At the HSE level, Cu2MgSiSTe3 (Cm, no. 8) shows a calculated direct gap Eg,dir of 1.777 eV and a directionally averaged hole effective mass (harmonic mean) of 0.359 m0.
As measured, SrCu2SiS4 (P31) has a smallest direct gap of 3.4 eV (powder, diffuse reflectance). According to HISS, SrCu2SiS4 (I-42m) has a calculated direct gap Eg,dir of 2.976 eV.
At the GGA-PBEsol level, Ca3WO6 (P21/c) (+1.5% biaxial strain in the (100) plane, other dimensions held) shows a calculated direct gap Eg,dir of 3.345 eV.
At the HSE level, AgSr2O2I (R-3m, no. 166) (on the lattice of Sr2AgO2Br) shows a calculated direct gap Eg,dir of 4.166 eV.
According to HSE, Ca2CN2H2 (P-3m1, no. 164) (on the lattice of Sr2CN2H2) has a calculated direct gap Eg,dir of 4.673 eV, a directionally averaged hole effective mass (harmonic mean) of 1.365 m0, an isotropic shear modulus μ (Hill approximation) of 19.16 GPa, a Young's modulus E in the Hill approximation of 45.34 GPa, a second-order elastic constant C11 of 45.78 GPa and a second-order elastic constant C12 of 9.55 GPa.
In experiments on bulk NbYO4 (monoclinic fergusonite, C2/c), the band gap is 4.56 eV (powder, 300 K, diffuse reflectance). At the HSE level, the (101) surface plane of T-NbYO4 (14.0 Å film) (remark: doubtful: the cells may differ in a second way, such as a distortion that only some of them made, so their differences needn't come from the stated change) shows a calculated direct gap Eg,dir of 5.485 eV.
In experiments on bulk Bi2Te3 (R-3m), the smallest direct gap is 0.18 eV. According to rVV10, a 2D slab of Bi2Te3 (R3m, no. 160) (3 layers) has a calculated direct gap Eg,dir of 0.422 eV.
In experiments on unstrained Cu2SiS3 (Cc), the band gap is 2.56 eV (powder). At the r²SCAN level, monoclinic Cu2SiS3 (Cc, no. 9) (+1.5% biaxial strain in the (001) plane) shows a calculated direct gap Eg,dir of 1.583 eV.
At the DFT-LDA level, BiSbS3 (Pmn21, no. 31) shows a calculated direct gap Eg,dir of 1.199 eV.
According to TASK, Bi2MgSr2BaO (I4mm, no. 107) has a calculated direct gap Eg,dir of 1.403 eV.
At the HSE level, La2AsPO8 (I-4, no. 82) (-1% uniaxial strain along [100]) shows a calculated direct gap Eg,dir of 6.570 eV, an energy relative to the unstrained structure of 0.501 meV atom⁻¹ and a σ (uniaxial, tension positive) of -1.024 GPa.
At the HSE level, ScZrTaO6 (P42nm) (+0.75% shear strain between [001] and [110]) shows a calculated direct gap Eg,dir of 5.043 eV.
According to r²SCAN, TeAsCl (P63mc, no. 186) has a calculated direct gap Eg,dir of 1.418 eV.
At the BEEF-vdW level, Pb5Hg2S4Se3 (R3m, no. 160) shows a calculated direct gap Eg,dir of 0.609 eV.
According to HSE, K2NaLiSSe (Pmm2) (-0.5% biaxial strain in the (100) plane) has a calculated direct gap Eg,dir of 3.521 eV.
According to HSE, ordered Si0.5Ge0.5 (Fmmm, no. 69) has a calculated direct gap Eg,dir of 0.782 eV.
At the HSE level, ordered Mg0.75Zn0.25O (Pm-3m, no. 221) (at 20 GPa) shows a calculated direct gap Eg,dir of 6.242 eV.
At the r2SCAN+D3(BJ)-ATM+SOC level, ordered In0.8Ga0.2P0.6As0.4 (R3m, no. 160) shows a calculated direct gap Eg,dir of 0.243 eV.
At the v2-sregTM level, Ag2VPO6 (C2/m) shows a calculated direct gap Eg,dir of 1.922 eV.
In experiments on CdSe (P63mc), the band gap is 1.7 eV (bulk). At the GW (G₀W₀@PBEsol) level, wurtzite CdSe (P63mc, no. 186) shows a calculated direct gap Eg,dir of 1.232 eV.
According to r²SCAN, ordered Mg0.4Cd0.6Se0.2Te0.8 (R3m, no. 160) has a calculated direct gap Eg,dir of 1.090 eV.
According to HISS, PbRaSO6 (P312, no. 149) has a calculated direct gap Eg,dir of 3.649 eV.
At the HSE12s level, C10H10Cl2CdN6O2 (P-1, no. 2) (at 1 GPa) shows a calculated direct gap Eg,dir of 3.883 eV.
According to HISS, HgCdBeS3 (Cm, no. 8) has a calculated direct gap Eg,dir of 2.522 eV.